{"compound": "SrZnSb", "space_group": "No. 12", "method": "r²SCAN+rVV10", "mean atomic volume [Å³ per atom]": 29}
{"compound": "Sr4Au5Zn2", "space_group": "No. 10", "method": "r2SCAN", "mean atomic volume [Å³ per atom]": 26}
{"compound": "CrVTe4", "space_group": "No. 14", "method": "r²SCAN+rVV10", "mean atomic volume [Å³ per atom]": 25}
{"compound": "Sr2Pd2Al", "space_group": "No. 43", "measured": "volume = 24.52 Å³/atom (293 K, diffraction)", "method": "r2SCAN", "mean atomic volume [Å³ per atom]": 25}
{"compound": "Ti4WC5", "space_group": "No. 166", "method": "r2SCAN", "mean atomic volume [Å³ per atom]": 10}
{"compound": "C12H16BN6NaS3", "space_group": "No. 2", "method": "r²SCAN+rVV10", "mean atomic volume [Å³ per atom]": 11}
{"compound": "foordite (tin niobate)", "measured": "volume = 12.87 Å³/atom (diffraction)", "method": "r2SCAN", "mean atomic volume [Å³ per atom]": 13}
{"compound": "ZnGeO3 (zinc metagermanate)", "space_group": "No. 148", "method": "PET-OMat-S (machine-learned potential)", "mean atomic volume [Å³ per atom]": 10}
{"compound": "Cd2HgZn3Se6", "space_group": "No. 156", "method": "HSE06", "mean atomic volume [Å³ per atom]": 26}
{"compound": "CeSe2Br2", "space_group": "No. 2", "method": "r²SCAN+rVV10", "mean atomic volume [Å³ per atom]": 31}
{"compound": "TiV2S7", "space_group": "No. 11", "method": "r²SCAN+rVV10", "mean atomic volume [Å³ per atom]": 18}
{"compound": "Mg2TiTa2N6", "space_group": "No. 12", "method": "r2SCAN", "mean atomic volume [Å³ per atom]": 11}
{"compound": "SrAu6Si", "space_group": "No. 166", "method": "r2SCAN", "mean atomic volume [Å³ per atom]": 22}
{"compound": "CdZn2HgSe3Te", "space_group": "No. 8", "system": "Cm order with 50% unlike pairs", "method": "HSE06", "mean atomic volume [Å³ per atom]": 28}
{"compound": "Ti3Si2N6", "space_group": "No. 164", "method": "r2SCAN", "mean atomic volume [Å³ per atom]": 10}
{"compound": "Rh2RuO6", "space_group": "No. 136", "method": "r2SCAN", "mean atomic volume [Å³ per atom]": 10}